compound, space group, system, method, remark, result, observed
Mg2Ag2Au3, "C2/m, monoclinic", -, r2SCAN, -, Im ε_inter at ħω = 3 eV 5.8; Im ε_inter at ħω = 5 eV 3.7, -
6H-silicon carbide, -, -, r2SCAN, -, thermal expansion contribution to the band gap temperature coefficient at 300 K 0.00 meV/K; ΔEg from zero-point lattice expansion 0.00 meV; thermal expansion contribution to the band gap renormalization at 300 K (including zero-point expansion) 0.00 meV, -
antiperovskite La3InN, -, -, r2SCAN, -, Poisson's ratio (Voigt–Reuss–Hill average) 0.231; polycrystalline longitudinal sound velocity 4.423 km/s; polycrystalline transverse sound velocity 2.615 km/s; elastic-constant Debye temperature TD 287.1 K, -
K3Sc2PaTe6, "C2/m, monoclinic", -, HSE06, -, theoretical band gap 0.00 eV, -
Y3Zn, "Immm, orthorhombic", -, r2SCAN, -, bare intraband plasma frequency ħω_p 2.89 eV; lowest unscreened intraband plasma energy over electric-field directions 2.50 eV; lowest volume plasmon energy Ep 12.16 eV; αs (opaque sample) 44 %; visible transmittance T_vis at a film thickness of 10 nm 27 %; spectral width of the indefinite-permittivity range 0.00 eV, -
La4Au2O9, "P-421c, tetragonal", -, r2SCAN, -, V/N 15.8 Å³/atom, La4Au2O9 (Pbcn): volume 15.46 Å³/atom (diffraction)
cubic strontium magnesium molybdate, -, -, r2SCAN, -, Mo–O nearest-neighbor distance 1.91 Å; Mg–O nearest-neighbor distance 2.04 Å; Sr–O nearest-neighbor distance 2.79 Å, -
MgNb2Ru5B2, "P4/mbm, tetragonal", -, r2SCAN, -, Nb-4d N(EF) per eV per Nb atom 0.54; Ru-4d N(EF) per eV per Ru atom 0.71; B-2p N(EF) per eV per B atom 0.094, -
Sc3Ge4, "Cmcm, orthorhombic", -, r2SCAN, -, V/N 19.0 Å³/atom, -
Pd2AgAs, "P4/mmm, tetragonal", -, r2SCAN, -, Fermi-level density of states 0.34 per eV per atom, -
MgZr2, R-3m, -, r2SCAN, -, bulk resistivity at room temperature 58.0 micro-ohm cm, -
cubic Y2O3, Ia-3, vacancy of O next to interstitial H, PBE0, the atom fills the vacancy, (3+/+) CTL above the VBM 2.33 eV; (+/-) CTL above the VBM 5.26 eV, -
BaMgTe2O7, "Ama2, orthorhombic", -, "the study of doping limits (r2SCAN+rVV10, against HSE06's band edges)", -, EC − EF at the n-type doping limit 0.48 eV; p-type doping limit relative to the valence band maximum 1.48 eV, -
CrVO4-type titanium(III) phosphate, -, "Vac_{Ti}^{0} defect, Ti-rich limit", r2SCAN+U, -, energy of formation 6.73 eV, -
chromium sulfide chloride, "Pmmn, orthorhombic", -, r2SCAN+rVV10, -, Cr magnetic moment 2.76 μB; S magnetic moment -0.11 μB, -
AgAlI4, "I-4, tetragonal", -, r2SCAN shifted to the HSE06 gap + SOC, -, zero-frequency electronic refractive index 2.04; high-frequency relative permittivity 4.17; n at 589 nm 2.12; birefringence Δn at long wavelengths 0.010; Δn(589 nm) 0.008; Abbe number 20, -
La6MoO12, "R-3, rhombohedral", Vac_{La} defect, r2SCAN with HSE06 band edges, further charges may be stable, (3+/2+) CTL above the VBM 0.74 eV; (3+/2+) CTL below the CBM 2.99 eV; (2+/0) CTL above the VBM 1.32 eV; (2+/0) CTL below the CBM 2.40 eV; (0/3-) CTL above the VBM 1.52 eV; (0/3-) CTL below the CBM 2.20 eV, -
Ge2MoO6, "C2/c, monoclinic", -, r2SCAN+U, -, Mo magnetic moment 1.07 μB, -
SrLaScO4, "Cmc21, orthorhombic", -, HSE06, -, high-frequency relative permittivity 3.95; optical index n 1.99; birefringence δ 0.037; reflectivity below the band gap 0.109; electronic polarisability 12.2 Å³ per formula unit, -
CuIn2PS2, "I-4m2, tetragonal", temperature: 300 K, r2SCAN, -, lattice heat conductivity 8.0 W/(m·K); kL (no isotope scattering) 8.1 W/(m·K); κL at 100 nm grain size 3.6 W/(m·K); lattice thermal diffusivity (D_lat) 4.8 mm²/s; CV 1.67 MJ/(m³ K); heat-capacity-weighted mean anharmonic linewidth relative to frequency (%) 1.9, -
CuMgFeTiO5, P21, -, r2SCAN+U, -, bulk modulus B0 142 GPa, -
SrAg5Zn7, "Imm2, orthorhombic", -, r2SCAN, -, Im ε_inter at ħω = 0.5 eV 123; Im ε_inter at ħω = 0.75 eV 65; Im ε_inter at ħω = 1 eV 36; Im ε_inter at ħω = 1.25 eV 22; Im ε_inter at ħω = 1.5 eV 14; Im ε_inter at ħω = 2 eV 8.7, -
Ba2TiSi2O8, P4bm, K on Ba's site, HSE06, further charges may be stable, (0/-) CTL above the VBM 0.76 eV; (0/-) CTL below the CBM 5.09 eV, -
CsKCdH4, Cmcm, -, r2SCAN shifted to the HSE06 gap, -, refractive index along the a axis at 589 nm 1.76; RI at 589 nm (along b) 1.77; c-axis refractive index at 589 nm 1.75, -
Rh4Sn3Sb, "Pm, monoclinic", -, r2SCAN, -, mean interband ε″ (800–2500 nm) 19, -
NiCuAu, C2/m, -, r2SCAN, -, formation enthalpy 0.05 eV atom⁻¹, -
Ca2CuP, P21/m, -, r2SCAN, -, theoretical band gap 0.07 eV, -
Bi4As3Se, "Pm, monoclinic", -, "the Boltzmann equation for a metal (on r2SCAN's electron-phonon coupling, with PBEsol's spin-orbit correction)", -, "electron mean free path λ at 300 K (r2SCAN, with any SOC correction) 2.6 nm; r2SCAN electron-phonon resistivity at 300 K, SOC-corrected where applicable 117.34 micro-ohm cm; ρ(300 K) for 8 nm × 8 nm wire (r2SCAN, SOC-corrected where applicable) 102.3 micro-ohm cm; Drude relaxation time at 300 K (r2SCAN, with any spin-orbit correction) 3.2 fs; ratio of worst-direction to best-direction resistivity in r2SCAN, after any SOC correction 1.81; ρph(300 K) along the best-conducting direction (r2SCAN, SOC-corrected where applicable) 83.95 micro-ohm cm", -
SrCuVTe3, "P21/m, monoclinic", -, r2SCAN+rVV10, -, Sr-4d N(EF) per eV per Sr atom 0.075; Cu-3d N(EF) per eV per Cu atom 0.18; V-3d N(EF) per eV per V atom 1.57; Te-5s N(EF) per eV per Te atom 0.005; Te-5p N(EF) per eV per Te atom 0.30, -
Zr2TiNb, "Fm-3m, cubic", -, r2SCAN, -, reflectance at 450 nm 44 %; reflectance at 550 nm 43 %; reflectance at 633 nm 50 %; reflectance at 650 nm 52 %, -
chalcopyrite copper aluminum disulfide, -, Al_{S} defect, r2SCAN with HSE06 band edges, -, "ZPL of the conduction-band-to-defect transition (initial charge state +1) 1.67 eV; relaxation energy E_rel (electron capture, initial charge +1) 0.23 eV; average phonon energy for electron capture in charge state +1 34 meV; lower bound on the HR factor for electron capture at charge +1 6.7; classical barrier for nonradiative electron capture in the +1 charge state 2.26 eV; peak emission energy Eem for electron capture at charge +1 (if radiative) 1.44 eV", -
Cd2Zn4S3Se3, "Cm, monoclinic", -, r2SCAN, -, directionally averaged hole effective mass (harmonic mean) 0.343 m0; 50th-percentile optical transition energy 6.141 eV, -